Computed values

[r2SCAN] BaHg intermetallic (Pm-3m, cubic), (111) face, outermost layer Hg, subsurface Ba: workfunction = 2.79 eV
[r2SCAN] barium silver gallium germanide (Ba2AgGa3Ge4) (P-4m2, tetragonal): electronic DOS at the Fermi energy = 0.35 per eV per atom
[HSE06] Cs2KInF4 (Cm): ΔHf = -2.49 eV atom⁻¹
[r2SCAN with spin–orbit coupling] AgHg2InS4 (I-42m) (remark: The undoped crystal's own electrons and holes change the coefficient by 10 μV/K or more up to 10¹⁹ per cm³ at 600 K and up to 10²⁰ at 900 K, and the second set's often at heavier doping and lower temperature too. Those values, of which some even have their sign reversed, hang on the gap, and on giving electrons and holes the same relaxation time. r2SCAN usually makes a gap too narrow. HSE06 gives these bands a gap of 0.90 eV): intrinsic a-axis conductivity per unit relaxation time (σa/τ) at T = 300 K = 0.010 ×10¹⁸ per Ω m s, intrinsic a-axis conductivity per unit relaxation time (σa/τ) at T = 600 K = 0.30 ×10¹⁸ per Ω m s, intrinsic a-axis conductivity per unit relaxation time (σa/τ) at T = 900 K = 1.1 ×10¹⁸ per Ω m s, relaxation-time-normalized electrical conductivity of the undoped crystal parallel to the c axis at 300 K = 0.012 ×10¹⁸ per Ω m s, relaxation-time-normalized electrical conductivity of the undoped crystal parallel to the c axis at 600 K = 0.35 ×10¹⁸ per Ω m s, relaxation-time-normalized electrical conductivity of the undoped crystal parallel to the c axis at 900 K = 1.2 ×10¹⁸ per Ω m s
[r2SCAN] Fe3Pd4Cu2 intermetallic (C2/m, monoclinic): ⟨V_Bader⟩(Fe) = 11.0 Å^3, ⟨V_Bader⟩(Pd) = 15.8 Å^3, ⟨V_Bader⟩(Cu) = 12.2 Å^3
[r2SCAN with spin–orbit coupling] C32H30O8S2 (P-1, triclinic): VB spin splitting = 0.00 meV, valence-band spin-splitting coefficient α = 0.00 eV Å, conduction-band spin splitting Δc = 0.00 meV, spin-splitting parameter α of the conduction band = 0.00 eV Å
[r2SCAN+rVV10] I4/mcm Ta2Ni(101) on P63mc AlN(10-10): minimum interfacial distance = 2.00 Å, interfacial dipole = 0.86 eV
[r2SCAN shifted to the HSE06 gap] CsOsO3N (Pnma, orthorhombic): long-wavelength limit of the optical refractive index n∞ = 1.92, ε_inf = 3.70, n at 589 nm = 1.98, birefringence in the long-wavelength limit = 0.115, double refraction for 589 nm light = 0.136, νd = 21
[r2SCAN+rVV10] gold gallium chloride (AuGaCl5) (C2/c, monoclinic): energy width ΔE of the hyperbolic window = 1.52 eV, average interband ε₂ between 800 and 2500 nm = 0.06
[r2SCAN] fluorite-type PtGa2 (Fm-3m): bulk modulus K = 135 GPa
[HSE06] Tb3ReO7 (Amm2) (remark: 4f levels left out): calculated minimum direct band gap = 1.75 eV
[r2SCAN+U] aluminum chromium oxide (Al3CrO6) (Pc, monoclinic), at 300 K: 100 × F_cubic/F_harmonic at classical thermal displacements = 11, four-phonon scattering as a percentage of all scattering of heat-carrying phonons = 2, coherence contribution to lattice thermal conductivity in percent = 2
[r2SCAN] calcium gold germanide (Ca2Au6Ge) (Fm-3m, cubic): optical reflectivity R at 450 nm = 72 %, optical reflectivity R at 550 nm = 65 %, optical reflectivity R at 633 nm = 61 %, optical reflectivity R at 650 nm = 61 %
[r2SCAN] MgGa2 intermetallic (P63/mmc, hexagonal), (10-12) face, outermost layer Ga, subsurface Ga and 2 Mg: workfunction = 3.97 eV
[HSE06] cubic Si3N4, +3% biaxial strain in the (111) plane: calculated Eg = 3.98 eV; vs lab value: unstrained Si3N4 (Fd-3m): band gap 5.05 eV
[r2SCAN] scandium silicide (ScSi) (Pnma, orthorhombic): mass density = 3.348 g/cc, mean NN distance = 2.592 Å, a-axis lattice constant = 7.400 Å, lattice parameter b = 3.666 Å, c lattice constant = 5.342 Å, average distance from the Sc site to its 7 nearest neighbors = 2.831 Å; vs lab value: ScSi (Cmcm): density 3.363 g/cm³ (X-ray)
[r2SCAN] potassium zirconium hydride (K2ZrH6) (P-62m, hexagonal): CBM effective mass = 1.51 m_0
[r2SCAN] CuIn5 intermetallic (I4/mcm, tetragonal): partial DOS of Cu 3d states at EF per eV and Cu atom = 0.10, partial DOS of In 5s states at EF per eV and In atom = 0.14, partial DOS of In 5p states at EF per eV and In atom = 0.28
[r2SCAN] lanthanum indium germanide (La5In2Ge) (Pbam, orthorhombic): In-site Vzz = 5.96 ×10²¹ V/m², asymmetry parameter of the electric field gradient at In = 0.51, In quadrupolar coupling constant CQ (absolute value) = 111 MHz, highest pure quadrupole resonance frequency of indium = 18.1 MHz, Ge-site Vzz = 5.85 ×10²¹ V/m², asymmetry parameter of the electric field gradient at Ge = 0.61
[HSE06] orthorhombic Al2Mo3O12, Mn incorporated on the Mo sublattice, site 8d at 0.15 0.1 0.38: charge-state transition level (1+/0) referenced to the VBM = 1.39 eV, charge-state transition level (1+/0) under the CBM = 3.89 eV, charge-state transition level (0/1−) referenced to the VBM = 2.51 eV, charge-state transition level (0/1−) under the CBM = 2.78 eV, charge-state transition level (1−/2−) referenced to the VBM = 4.92 eV, charge-state transition level (1−/2−) under the CBM = 0.36 eV
[r2SCAN with HSE06 band edges] barium scandium oxide (Ba3Sc4O9) (R-3m, rhombohedral), vacant Ba site, site 6c at 0 0 0.42: 300 K emission peak width (FWHM) for capture of a CBM electron by the -1 charge state = 0.54 eV
[r2SCANh] bismuth titanium oxide (Bi2Ti2O7) (P32, trigonal): static dielectric constant ε0 = 114.3; vs lab value: Bi2Ti2O7 (Fd-3m): static permittivity 104
[r2SCAN+U] Na2Cu(CO3)(SO4) (P21/m, monoclinic): mean Bader charge on sodium atoms = 0.91 e, mean Bader charge on copper atoms = 1.24 e, mean Bader charge on carbon atoms = 2.37 e, mean Bader charge on sulfur atoms = 4.07 e, mean Bader charge on oxygen atoms = -1.36 e
[r2SCAN] LaMg2Ga2 intermetallic (I4/mmm, tetragonal): C11 = 108 GPa, C12 = 33.8 GPa, C13 = 35.5 GPa, C33 = 104 GPa, C44 = 55.3 GPa, C66 = 48.2 GPa
[r2SCAN+rVV10] strontium actinium uranium phosphide (Sr3Ac2UP6) (C2/m, monoclinic): 6d orbital population per Ac atom (occupied states) = 2.0, 5f orbital population per Ac atom (occupied states) = 0.4, DOS-weighted average of E − E_VBM over occupied Ac 5f states = -2.28 eV, 6d orbital population per U atom (occupied states) = 3.0, 5f orbital population per U atom (occupied states) = 2.7, DOS-weighted average of E − E_VBM over occupied U 5f states = -0.65 eV
[r2SCAN] yttrium zinc germanide (Y2ZnGe2) (C2/m, monoclinic): bulk modulus K = 83 GPa
[TASK] Na3InO3 (P21/c): calculated TASK lowest direct band gap minus fundamental band gap = 0.00 eV
[r2SCAN+rVV10 with HSE06 band edges] Fm-3m SrS(100) on F-43m CdTe(100): valence-band offset (film minus the substrate) = -1.09 eV, conduction-band offset (film minus the substrate) = 1.04 eV
[r2SCAN+rVV10] Se0.54Ge0.28In0.18 glass (remark: a learned potential made the glass; its conductivities tend to be high): minimum thermal conductivity at 300 K (Cahill-Pohl model) = 0.36 W/(m·K), glass-limit thermal conductivity from Cahill's formula for T ≫ ΘD = 0.37 W/(m·K), longitudinal acoustic (LA) sound velocity vLA = 2.86 km s⁻¹, shear-wave velocity VS = 1.55 km s⁻¹
[r2SCAN] Sr2Au3 intermetallic (Cmcm, orthorhombic): electronic DOS at the Fermi energy = 0.37 per eV per atom
[Boltzmann equation in r2SCAN] barium strontium mercury germanide (BaSrHgGe) (Imma, orthorhombic): ratio of coherence conductivity κc to total lattice thermal conductivity κL at 300 K (BTE with the r2SCAN functional) = 7.16 %, ⟨Γ/ω⟩ (phonon BTE, r2SCAN, 300 K) = 2.34 %
[HSE03] indium tin selenide (InSn3Se4) (P4/mmm, tetragonal), (110) face, 14.8 Å film: workfunction = 4.12 eV